Cu4In2Sn (space group R-3m), at 12 GPa / PBEsol / volume: 15.2 Å³ per atom
strontium bismuth oxide (SrBiO<sub>3</sub>) (space group P2<sub>1</sub>/c) / HSEsol / volume: 15.0 Å³ per atom [expt.: volume = 15.38 Å³/atom (diffraction)]
SrScIr2Ga2 (space group P-3m1) / SevenNet-l3i5 (machine-learned potential) / volume: 20.6 Å³ per atom
ErY7Ta24N48 (space group Cm) / r2SCANh / volume: 11.3 Å³ per atom
Mg4Zn4S7Se (space group P3m1) / r2SCAN / volume: 21.5 Å³ per atom
As1 Ca3 P2 (space group P-62m) / r2SCAN+rVV10 / volume: 24.6 Å³ per atom
hcp hafnium / r2SCAN0 / volume: 22.7 Å³ per atom [expt.: volume = 22.38 Å³/atom (diffraction)]
Pb4SbAsBr2 (space group I-4m2), +1.5% biaxial strain in the (001) plane / PET-OMAD-S (machine-learned potential) / volume: 32.0 Å³ per atom